According to r2SCAN meta-GGA, K2NbO2F3 (space group Pnma) has a F 2p electron count per atom (filled states) of 5.7 and an occupied F 2p band center relative to the valence band maximum of -2.51 eV. At the r2SCAN meta-GGA level, the Ag-Zn-Al compound AgZn3Al2 (space group Pmc21, orthorhombic) shows a N(EF) of 0.29 per eV per atom. At the r2SCAN+rVV10 level, delafossite PtCoO2(0001) on top of rhombohedral Bi2Te2Se(0001) (remark: this method failed a lab check: work of separation) shows an ideal work of separation (W_sep) of 2.42 J/m^2. At the r2SCAN meta-GGA level, the rubidium actinium bismuth oxide Rb3AcBi2O6 (space group P-3m1, trigonal) shows a mean atoms-in-molecules (AIM) charge on Rb of 0.83 e, a mean atoms-in-molecules (AIM) charge on Bi of 1.56 e, a mean atoms-in-molecules (AIM) charge on Ac of 2.30 e and a mean atoms-in-molecules (AIM) charge on O of -1.32 e. According to AMSET without the carriers' screening of phonons (r2SCAN's bands fitted to HSE06's, with spin-orbit coupling), MgBeSi2Sb4 (space group I-4, tetragonal) has a hole mobility at 900 K (AMSET) of 170 cm²/Vs, an AMSET-calculated p-type power factor maximized over carrier concentration at 900 K of 53.7 μW/(cm K²), a p-type Seebeck coefficient S (10¹⁹ cm⁻³, 900 K, AMSET) of 393 μV/K, a p-type zT_max at 900 K for an assumed κ_lat of 2.12, an AMSET hole mobility along the second-best axis at 900 K of 166 cm²/Vs and an inverse hole lifetime due to polar phonons in the impurity-free crystal at 900 K of 16.6 per ps. At the r2SCAN meta-GGA level, AlB2-type MgB2 (space group P6/mmm) (at 300 K) shows a median speed of the phonons responsible for heat conduction along the hardest heat-flow direction of 5.3 km/s and a median relaxation time of heat-carrying phonons along the lowest-κ direction of 14 ps. According to PBE0, the zirconium-strontium pair (Zr_Hf–Sr_Hf) in ferroelectric orthorhombic hafnium(IV) oxide has a (0/-2) level relative to the valence band maximum of 1.58 eV. At the MACE-MPA-0 (machine-learned potential) level, the Ti-Rh-Cu-Al compound TiRhCuAl (space group F-43m, cubic) shows a polycrystalline longitudinal elastic wave velocity vl of 5.660 km/s, a transverse wave speed cT in a polycrystalline solid of 2.541 km/s and a θD^el of 352.9 K. At the r2SCAN meta-GGA level, the Ba-Zn-Ga-Sn compound Ba2ZnGa3Sn4 (space group P-4m2, tetragonal) shows a Vzz(Ba) of 0.76 ×10²¹ V/m², an EFG asymmetry (Ba) of 0.28, an unsigned quadrupole coupling constant (QCC) of Ba of 4.35 MHz, a position of the highest-frequency peak in the barium NQR spectrum of 2.20 MHz, a Vzz(Zn) of -0.62 ×10²¹ V/m² and an EFG asymmetry (Zn) of 0.00. According to r2SCAN meta-GGA, ilmenite-type NaMgCl3 has a pressure coefficient of the band gap dE_g/dP of 150 meV/GPa, a calculated band-gap deformation potential dE_g/d ln V of -4.71 eV, a calculated derivative of the smallest direct gap with respect to ln V of -4.65 eV and a modulus of hydrostatic compression of 31.4 GPa. According to vdW-DF-C09, half-Heusler TiPdGe (-0.75% (110) biaxial strain) has a strain energy per atom of 1.448 meV/atom and a mean in-plane normal stress in the tension-positive convention of -1.920 GPa. At the r2SCAN+rVV10 level, the yttrium magnesium indium telluride YMgInTe3 (space group Cmcm, orthorhombic) shows a calculated band gap Eg of 1.33 eV. At the r2SCAN+rVV10 with HSE06 band edges level, a hydrogen interstitial defect in AgCuZnSiTe4 (space group I-4, tetragonal) (under the most favorable growth conditions for the defect) shows a formation energy at the VBM for charge state +1 of 1.48 eV and a formation energy at the VBM for charge state -1 of 1.99 eV. According to r2SCAN meta-GGA, the Ti-Ir-In compound Ti2Ir3In (space group P4/mmm, tetragonal) has a density of states at the Fermi energy including spin-orbit interaction of 0.49 per eV per atom. According to r2SCAN meta-GGA, the Zr-Nb-Sn compound ZrNb6Sn6 (space group P6/mmm, hexagonal) has a density of states at the Fermi energy including spin-orbit interaction of 0.37 per eV per atom. According to r2SCAN meta-GGA, ZrCoRu2B (space group P4/mmm) has an unsigned quadrupole coupling constant (QCC) of Co of 45.3 MHz, a position of the highest-frequency peak in the cobalt NQR spectrum of 9.71 MHz, a Vzz(Ru) of -8.79 ×10²¹ V/m², an EFG asymmetry (Ru) of 0.84, an unsigned quadrupole coupling constant (QCC) of Ru of 97.8 MHz and a position of the highest-frequency peak in the ruthenium NQR spectrum of 26.5 MHz. According to revPBE, γ'-Bi2MoO6 (remark: it relaxed far from the starting structure) has a calculated band gap Eg of 3.29 eV. As measured, Bi2MoO6 (orthorhombic gamma (Aurivillius), Pca21) has a band gap of 2.64 eV (powder, UV-visible diffuse reflectance). At the GGA-PBEsol level, silver replacing platinum in Sr-Pt compound Sr3Pt (space group P312, trigonal) (1 in every 6 substituted) shows a density of states within about 0.4 eV of the Fermi energy of 0.653 states/eV per atom. At the PBEsol+SOC level, Sc2SiGe (space group Amm2, orthorhombic) shows a density of states within about 0.2 eV of the Fermi energy of 0.517 states/eV per atom and an average Fermi velocity of 4.339 10⁵ m/s. At the DD-RSH-CAM level, interstitial Ni in ZrO2 (space group P42/nmc) (remark: further charges may be stable) shows a ZPL energy for hole capture by the +1 charge state of 5.12 eV, a relaxation energy for hole capture in charge state +1 of 1.50 eV, an average phonon energy for hole capture in charge state +1 of 57 meV, a Huang–Rhys factor (lower bound) for hole capture in the +1 charge state of 26.4, a classical barrier height Eb for nonradiative h⁺ capture at q = +1 of 2.18 eV and a PL band maximum ħω_max for radiative capture of a VBM hole in charge state +1 of 3.62 eV. According to PET-OMat-S (machine-learned potential), the neutral palladium vacancy in palladium platinum germanide PdPtGe (space group P63mc, hexagonal) (relative to the pure elements, supercell of 36 atoms) has an E_f of 0.90 eV. At the r2SCAN meta-GGA level, the strontium calcium cobalt nitride SrCaCo2N2 (space group Pmmm, orthorhombic) shows an atomic volume of 16.1 A^3/atom. At the r2SCAN meta-GGA level, KWSbO6(011) surface (space group Ima2, orthorhombic) (remark: may be polar) shows a surface energy per unit area of 1.01 J/m^2. According to r2SCAN meta-GGA, TiPd8Ge2 (space group C2/m) has an unsigned quadrupole coupling constant (QCC) of Ge of 28.1 MHz and a position of the highest-frequency peak in the germanium NQR spectrum of 4.59 MHz. At the rVV10 level, the hafnium titanium cobalt boride HfTiCo2B6 (space group Amm2, orthorhombic) (1/1 superlattice) shows a density of states within about 0.4 eV of the Fermi energy of 0.266 states/eV per atom. At the r2SCAN meta-GGA level, the Mg-Au-Zn compound Mg5Au4Zn2 (space group C2/m, monoclinic) shows an Au 5d electron count per atom (filled states) of 9.8, an occupied Au 5d band centre relative to EF of -5.25 eV, a Zn 3d electron count per atom (filled states) of 10 and an occupied Zn 3d band centre relative to EF of -7.82 eV. At the r2SCAN+U level, SrMn3(PO4)3 (space group Imma, orthorhombic) shows a magnetization M of 0.00 Bohr magnetons per atom. According to r2SCAN+U+rVV10, HgMn5Br12 (space group C2/m) has a magnetization M of 0.28 Bohr magnetons per atom. According to r2SCAN meta-GGA, the Y-Hf-Ir-In compound Y2HfIr2In3 (space group Amm2, orthorhombic) has a bulk modulus of 101 GPa. According to r2SCAN+rVV10, the tantalum nickel antimonide TaNi2Sb2 (space group Pnma, orthorhombic) has a calculated electronic band gap Eg with SOC included of 0.00 eV. According to r2SCAN meta-GGA, the rubidium copper palladium fluoride Rb2CuPdF6 (space group I4/mmm, tetragonal) has an energy above the convex hull of 9 meV/atom, a cohesive energy per atom of 3.73 eV atom⁻¹ and a mass density of 5.09 g/cm3. At the RPBE level, holmium ferrite perovskite (remark: 4f levels left out) shows a calculated minimum direct band gap of 0.75 eV. As measured, it has a band gap of 2.07 eV (orthorhombic GdFeO3-type perovskite, powder, 300 K, UV-Vis-NIR absorption).